First-principles data

In the lab, CoO (Fm-3m) shows an ordered moment of 3.8 μB (for Co, bulk). r2SCAN+D4 gives rock-salt CoO in No. 225 a spin moment of Co of 2.50 μB.
When CoF2 (P42/mnm) is measured, the ordered moment is 2.57 μB (rutile, powder, for Co, neutron diffraction). RPBE predicts that CoF2 in P42/mnm has a spin moment of Co of 2.56 μB.